According to hybrid DFT (HSE06), RbCrTe2O8 (space group P-3, trigonal) has a largest spin moment on one atom of 2.847 μB. According to HISS, NaUO3 (space group Pm-3m) has a largest spin moment on one atom of 0.863 μB. Experimentally, NaUO3 (Pnma) has an ordered moment of 0.2 μB (for U, roughly, at a low temperature, by neutron diffraction, on a powder). At the hybrid DFT (HSE06) level, VNbTaO6 (space group P42nm, tetragonal) (remark: not the ground state) shows a largest spin moment on one atom of 2.476 μB. At the DD-RSH-CAM level, Cs2MnF2Br4 (space group I4/mmm, tetragonal) shows a largest spin moment on one atom of 3.712 μB.